Calculated properties

crystal, space group, theory, calculated E_gap [eV], experiment
Zn₃FeCr₈Se₁₆, "R3m, #160", HSE06, 1.25, -
anti-Ruddlesden-Popper Sr₄P₂O, -, HSE06, 1.93, -
C₁₀H₉ClO₃, "P1̄, #2", HSE06, 3.05, -
FeTi₄Te₈, "C2/m, #12", HSE06, 0.00, -
RbNa2PSe4, P-421c, HSE06, 2.41, -
pseudowollastonite-type strontium germanate, "C2/c, #15", HSE06, 5.28, band gap = 5.2 eV (optical transmission)
PbMn₂Cl₆, "P3̄1m, #162", LDA, 1.33, -
PuFeH₄, "Cmcm, #63", HSE06, 0.00, -